First-principles data

Calculations on CdAsP (I212121) with r²SCAN yield a calculated minimum direct energy gap of 1.423 eV.
Calculations on ZnAlBS4 (I-4) with r²SCAN yield a ratio of bulk to shear moduli (K/G) of 1.89, a longitudinal sound velocity of 6.32 km s⁻¹, a sound velocity vT (shear mode) of 3.52 km s⁻¹, a vm of 3.92 km s⁻¹, a θ_Debye of 440 K and a minimum phonon thermal conductivity of 1.1 W m⁻¹ K⁻¹.
Calculations on Ta2Co3Rh3 (Pmmm) with r²SCAN yield a real part of the dielectric function at 633 nm of 21 and an imaginary part of the relative permittivity at 633 nm of 40.
With r2SCAN+rVV10, we obtain for PrYbSe3 (Cmcm) a reflectance (λ = 450 nm) of 24 %, a reflectance (λ = 550 nm) of 23 %, a reflectance (λ = 633 nm) of 22 % and a reflectance (λ = 650 nm) of 22 %.
Calculations on LaRh3Sn2 (P6mm) with r²SCAN yield an average volume per atom of 20.3 Å³/atom.
With r²SCAN, we obtain for Ba3Pd2Ga3 (Cmcm) an average QTAIM charge of Ba of 1.13 e, an average QTAIM charge of Pd of -1.07 e and an average QTAIM charge of Ga of -0.42 e.
With r²SCAN, we obtain for the (130) surface of Zr4GaN2 (Cmcm) (ending in Ga over Zr) a work function of 3.60 eV.
With r2SCAN+SOC, we obtain for Ce2Ni7-type La2Ni7 a magnetocrystalline anisotropy K of 0.032 MJ/m³, an E_MAE of 0.0075 meV per magnetic atom and a spin-only saturation magnetization μ₀M_s of 0.12 T. When it is measured, the saturation moment per atom is 0.06778 μB (polycrystal, in a saturating field, 5 K, magnetisation to 9 T).
With r2SCAN+rVV10, we obtain for YAuSnSe3 (Pnma) an average volume per atom of 26.1 Å³/atom.
Calculations on Li2AuCu3 (P4/mmm) with LDA yield a calculated bandgap of 0.00 eV.
Calculations on Na6Ge2S7 (C2/c) with r²SCAN yield a mean Bader atomic volume of sodium of 10.2 Å³, a mean Bader atomic volume of germanium of 12.8 Å³ and a mean Bader atomic volume of sulfur of 36.9 Å³.
Calculations on Os-189 Moessbauer spectrometry of Ba3OsO6 (P-1) with r²SCAN yield an Os Mössbauer isomer shift with respect to the ¹⁸⁹Ir source of -1.04 mm/s.
With r²SCAN, we obtain for Cs2NiPu3O12 (R-3m) a mh (∥ ab) of 2.0 m_0 and an effective hole mass along the crystallographic c axis of 5.0 m_0.
Calculations on Ag6ZnSn (Pmm2) with r²SCAN yield a line resistivity at 8 nm linewidth and 300 K (square cross-section, r2SCAN) of 17.6 micro-ohm cm.
Calculations on an YSi (010)/Cu3Au (110) stack, coincidence cell 2 with r2SCAN+rVV10 yield an interfacial work of separation of 2.85 J/m^2, a shortest nearest-neighbor distance across the interface of 2.41 Å and a contact potential difference of -1.93 eV.
With r²SCAN, we obtain for Na4SnTe4(110) (P-421c) a surface IP of 4.85 eV.
Calculations on Sn3Te(110) (P4/mmm) (d_slab = 9.2 Å) with LDA yield a calculated bandgap of 0.00 eV.
With r²SCAN, we obtain for SrAl2Sn2 (I4/mmm) a total DOS at the Fermi energy calculated with SOC of 0.23 per eV per atom.
With r²SCAN, we obtain for Mg3Ru2RhSn3 (P-62m) a maximum ρλ over the transport axes of 22.5 ×10⁻¹⁶ Ω m².
With r²SCAN, we obtain for TaCo3Ga2 (P-3m1) a real part of the dielectric function at 633 nm of 13 and an imaginary part of the relative permittivity at 633 nm of 21.
Calculations on Zr2InC MAX phase with rVV10 yield a G_iso of 81.1 GPa, an orientation-averaged Young's modulus of 198 GPa, an isotropic transverse contraction ratio of 0.219, an elastic constant C11 of 243 GPa, an elastic constant C12 of 61.7 GPa and an elastic constant C13 of 58.6 GPa.
With LDA, we obtain for RbKNaSb (F-43m) an enthalpy of formation of -0.46 eV per atom.
Calculations on ordered VOBr0.5Cl0.5 (Pmm2) with r2SCAN+U+rVV10 yield an effective hole mass for density of states calculations of 5.3 m_0, an effective density of states for holes at T = 300 K of 3e+20 cm^-3 and an energy separation to the next valence band of the same spin of 0.11 eV.
Calculations on Ca3Cu4Ge4 (Immm) with r²SCAN yield a real part of the dielectric function at 633 nm of -3.1 and an imaginary part of the relative permittivity at 633 nm of 9.3.
Calculations on holes in Ti3Sn7O20 (Cmmm) with HSE06+SOC yield an absolute Seebeck coefficient S(T = 900 K) at doping level N = 1e+18 cm⁻³ of 697 μV K⁻¹, an absolute Seebeck coefficient S(T = 900 K) at doping level N = 1e+19 cm⁻³ of 499 μV K⁻¹, an absolute Seebeck coefficient S(T = 900 K) at doping level N = 1e+20 cm⁻³ of 304 μV K⁻¹ and an absolute Seebeck coefficient S(T = 900 K) at doping level N = 1e+21 cm⁻³ of 131 μV K⁻¹.
Calculations on LaCoB3O7 (Cmme) (at 300 K) with r2SCAN+U yield an a-axis lattice thermal conductivity of a single 100 nm grain of 7.2 W m⁻¹ K⁻¹, a lattice thermal conductivity κL of an individual 100 nm crystallite along the b axis of 7.2 W m⁻¹ K⁻¹ and a phonon thermal conductivity in the c direction inside one 100 nm grain of 5.1 W m⁻¹ K⁻¹.
With r²SCAN, we obtain for Na2Mg2P3O9N (P213) an average on-site IFC (Na) of 42 N/m, an average on-site IFC (Mg) of 181 N/m, an average on-site IFC (P) of 1002 N/m, an average on-site IFC (O) of 363 N/m and an average on-site IFC (N) of 433 N/m.
With r2SCAN+rVV10, we obtain for Cs4La3PaSe8 (R-3m) an occupation n_5p per Cs atom of 6.0, a barycentre of the filled part of the Cs 5p band referenced to the Fermi energy of -10.38 eV, an occupation n_5d per La atom of 1.8, an occupation n_4f per La atom of 0.2, a barycentre of the filled part of the La 4f band referenced to the Fermi energy of -3.11 eV and an occupation n_6d per Pa atom of 2.2.
Calculations on conduction-band electrons in AgHg2InSe4 (Cm) with HSE06+SOC yield a (PF/τ)_max (300 K) of 0.91 ×10¹⁰ W/(m K² s), a (PF/τ)_max (600 K) of 2.4 ×10¹⁰ W/(m K² s) and a (PF/τ)_max (900 K) of 4.6 ×10¹⁰ W/(m K² s).
With r2SCAN+rVV10, we obtain for BaAg3Sb2 (C2/m) a reflectance (λ = 450 nm) of 47 %, a reflectance (λ = 550 nm) of 45 %, a reflectance (λ = 633 nm) of 42 % and a reflectance (λ = 650 nm) of 42 %.
With HSE06, we obtain for monoclinic double perovskite Sr2YNbO6 a calculated bandgap of 4.89 eV. In the lab, it shows a band gap of 3.9 eV (powder, diffuse reflectance).
Calculations on Pb(AsF6)F (P-1) with r2SCAN+rVV10 yield an average QTAIM charge of Pb of 1.68 e, an average QTAIM charge of As of 3.27 e and an average QTAIM charge of F of -0.71 e.